Experimental results

## LiAu3 (Pm-3m, 4 atoms per cell, diffraction)
Experimental results
volume of the unit cell: 62.71 Å³

## ReTeS (F-43m, 48 atoms per cell, diffraction)
Experimental results
volume of the unit cell: 1017 Å³

## H7C2I3N2O2 (P21/c, Z = 4, 100 K, diffraction)
Experimental results
volume of the unit cell: 1021 Å³

## AlF3 (R32, hexagonal axes, 24 atoms per cell, diffraction)
Experimental results
volume of the unit cell: 260.7 Å³

## Th8Al4H11 (P-42m, Z = 3, diffraction)
Experimental results
volume of the unit cell: 1125 Å³

## LaPtSi (tetragonal, ordered derivative of alpha-ThSi2 type, I41md, Z = 4, powder, X-ray diffraction)
Experimental results
volume of the unit cell: 262.4 Å³

## SrIrP (P213, 12 atoms per cell, powder diffraction)
Experimental results
volume of the unit cell: 253 Å³

## Mn2Sb (C38, P4/nmm, 6 atoms per cell)
Experimental results
volume of the unit cell: 109 Å³

## HfTe2 (octahedral coordination, P-3m1, Z = 1)
Experimental results
volume of the unit cell: 89.82 Å³

## Tm2Al3Si2 (C2/m, Z = 2, diffraction)
Experimental results
volume of the unit cell: 256.6 Å³

## GdScO3 (Pnma, 20 atoms per cell, diffraction)
Experimental results
volume of the unit cell: 249.7 Å³

## LiCa2InGe2 (Pnma, Z = 4, 223 K, diffraction)
Experimental results
volume of the unit cell: 543.9 Å³

## TbHg (Pm-3m, Z = 1, diffraction)
Experimental results
volume of the unit cell: 50.24 Å³

## NdAlO3 (R-3c, hexagonal axes, Z = 6, powder XRD)
Experimental results
volume of the unit cell: 316.7 Å³

## LiCu3O3 (P4/mmm, Z = 1, single crystal)
Experimental results
volume of the unit cell: 70.19 Å³

## C4H3ON2Br (P21/c, Z = 4, 173 K, diffraction)
Experimental results
volume of the unit cell: 522.5 Å³